DFT results

[r²SCAN] ScPt2Ge [Pnma]: K_0 = 166 GPa
[GGA-PBEsol] B1 strontia, +2.25% biaxial strain in the (001) plane, other dimensions held: harmonic average of the effective mass of holes over crystal directions = 0.846 m_e, strain energy per atom = 11.06 meV/atom, ⟨σ_∥⟩ (tension positive) = 4.482 GPa
[GGA-PBEsol] C [Fd-3m] (remark: without LO-TO splitting): highest-frequency Γ mode without LO–TO splitting = 1306 cm^-1; vs measured: highest zone-centre phonon = 1332 cm⁻¹ (diamond, single crystal, Raman)
[rSCAN] PtCd [P-6m2]: mean density of states in a window of roughly ±0.2 eV centred on E_F = 0.498 states/eV per atom, average electron speed at the Fermi level = 7.373 10⁵ m/s
[EAM (force field)] niobium metal [Im-3m], +1.5% biaxial strain in the (001) plane, other dimensions held: strain energy per atom = 8.504 meV/atom, ⟨σ_∥⟩ (tension positive) = 4.783 GPa
[GGA-PBE] Ti2TaNb3 [P4/mmm], no spin: elastic shear modulus = 21 GPa, E-modulus = 59 GPa
[r²SCAN] K2RuSbO6 [R-3]: ρ_calc = 4.40 g/cc, formation energy with respect to competing phases = 9 meV/atom, cohesive energy per atom = 4.33 eV atom⁻¹
[LDA] ordered BaMg2Sb1.5As0.5 [Cm]: cell volume per atom = 29 Å³/atom
[GGA-PBEsol] Th3P4-type zirconium(IV) nitride, compare: structure: DFT energy gap at the PBEsol level = 0.75 eV; vs measured: band gap = 1.6 eV (cubic (c-Zr3N4))
[HSE] MgSbAs [I212121]: net magnetic moment μ = 0.0 μ_B/atom
[PBEsol+DMFT at 600 K, paramagnetic] CoSrGe2O6 [R-3], double counting: following, kelvin: 600: PM-phase electronic gap within DMFT = 3.8 eV, largest screened local moment along one axis from paramagnetic DMFT = 2.9 μ_B, maximum DMFT instantaneous local moment √⟨m_z²⟩ = 2.90 μ_B
[HSE] ZrNBr, sheet: computed min. direct gap = 2.889 eV
[r²SCAN] ZrYSb [I4/mmm]: largest atom-resolved magnetic moment = 0.10 μ_B, μ_0M_s = 0.06 T, Fermi-level spin polarization magnitude = 26 %, lowest energy among non-FM spin configurations, referenced to FM = 1 meV per magnetic atom
[r²SCAN, with a core hole] AlRh2Si2 [P-3m1], element: Rh: site-averaged rhodium 3d5/2 XPS binding energy calculated with a core hole = 307.62 eV, range of Rh 3d5/2 core-level binding energies across sites = 0.00 eV
[r²SCAN+rVV10] Bi3SnO7 [P1], no spin: heat of formation = -1.5 eV atom⁻¹
[r²SCAN+rVV10] WSSe, two-dimensional (2D) nanosheet (remark: doubtful): E_vac − E_VBM = 5.3 eV
[r²SCAN+rVV10, at 0 K, by one route] Li3LaAs2 [P-3m1]: spontaneous polarization = 0.0 μC/cm2
[r²SCAN+rVV10] La2Te [I4/mmm]: net magnetic moment μ = 0.0 μ_B/atom
[HSE] Be4ZnS5 [R3m]: computed min. direct gap = 4.73 eV, ρ_calc = 2.82 g/cc
[r²SCAN] SnPdMg [P63mc]: ρ_calc = 7.03 g/cc, formation energy with respect to competing phases = 90 meV/atom, cohesive energy per atom = 3.48 eV atom⁻¹, density of states at the Fermi level = 0.35 per eV per atom
[r²SCAN] Bi2PdZr3Hf3 [P-62m]: heat of formation = -0.4 eV atom⁻¹
[r²SCAN+rVV10] VRbCl3F3 [P1], no spin: cell volume per atom = 21 Å³/atom
[HSE] Os2Fe2Ti3Si [R-3m]: computed min. direct gap = 0.93 eV
[GGA-PBEsol] ReB6 [P-6m2]: thermal pressure coefficient at 300 K (PBEsol) = 3.68 MPa/K
[r²SCAN] Heusler InHfAu2: elastic shear modulus = 26 GPa, E-modulus = 74 GPa
[Tersoff (force field)] ordered Si0.5Ge0.5 [Pmma]: cell volume per atom = 21 Å³/atom
[PBEsol, from the optical spectrum] Al5Pt4Si3 [P-43m], wavelength: 532, thickness: 10: Drude plasma frequency = 5.63 eV
[r²SCAN+U] Ti2CaO4 [Cmcm]: largest atom-resolved magnetic moment = 0.64 μ_B, μ_0M_s = 0.00 T, lowest energy among non-FM spin configurations, referenced to FM = -112 meV per magnetic atom
[r²SCAN] Be2TiScSi2 [P-3m1]: ρ_calc = 3.36 g/cc, cohesive energy per atom = 4.85 eV atom⁻¹, density of states at the Fermi level = 0.38 per eV per atom
[r²SCAN] cadmium(II) oxide [Fm-3m], +0.8% uniaxial strain along [111]: cell volume per atom = 13 Å³/atom; vs measured: unstrained CdO (Fm-3m): volume = 12.95 Å³/atom (diffraction)
[r²SCAN] FeKTe2 [C2/m]: ρ_calc = 4.14 g/cc, cohesive energy per atom = 3.13 eV atom⁻¹
[r²SCAN] Na2TeO4 [P2/c]: computed band gap = 2.7 eV